1. B2 CoGa, +3% (111) biaxial strain: MACE-MPA-0 (machine-learned potential) volume 12.5 Å³ per atom; vs experimental value: unstrained CoGa (Pm-3m): volume 11.92 Å³/atom (diffraction)
2. trigonal MgHg2S3 (P3m1): PET-OMAD-S (machine-learned potential) volume 24.4 Å³ per atom